Ir2 Pd1 Pt2 V1 (space group C2/m), 1/1 SL by hybrid DFT (HSE06) -> formation enthalpy -0.2 eV atom⁻¹
Cs1 F1 O3 U1 (space group P2₁/m) by DFT (r2SCAN) -> formation enthalpy -3.2 eV atom⁻¹
Hg3 Mg2 Se5 (space group R3m) by SevenNet-0 (machine-learned potential) -> formation enthalpy -0.6 eV atom⁻¹
Bi1 Te8 Tl4 Y3 (space group R3̄m) by r2SCAN+rVV10 -> formation enthalpy -1.0 eV atom⁻¹
Ag4CdFe2TiO8 (space group C2/m) by DFT (r2SCAN) -> formation enthalpy -1.3 eV atom⁻¹
Cu4Cd2SiGeS8 (space group Amm2) by DFT (LDA) (remark: doubtful: it includes the strain energy of another functional's geometry) -> formation enthalpy -0.6 eV atom⁻¹
hexagonal sodium antimonide by hybrid DFT (HSE06) -> formation enthalpy -0.5 eV atom⁻¹ [experiment: formation enthalpy = -227 kJ/mol (hexagonal, 298 K)]
Ce3 Hg1 K3 Se8 (space group C2/m) by r2SCAN+rVV10 -> formation enthalpy -1.6 eV atom⁻¹
FeGa₃ (iron trigallide) (space group P4₂/mnm) by DFT (r2SCAN) -> formation enthalpy -0.1 eV atom⁻¹ [experiment: formation enthalpy = -0.257 eV/atom (powder, 298 K, direct synthesis calorimetry)]
GaN (gallium nitride), NM calculation by DFT (r2SCAN) -> formation enthalpy -0.7 eV atom⁻¹ [experiment: GaN (P63mc): formation enthalpy = -37.7 kcal/mol (standard heat of formation extracted from N2 equilibrium pressure curve, equilibrium N2 pressure)]
N6 U1 Y5 (space group C2/m) by DFT (r2SCAN) -> formation enthalpy -1.9 eV atom⁻¹
low-temperature germanium disulfide (space group Fdd2) by DFT (r2SCAN) -> formation enthalpy -0.4 eV atom⁻¹ [experiment: GeS2 (phase not stated): formation enthalpy = -125.4 kJ/mol (298 K)]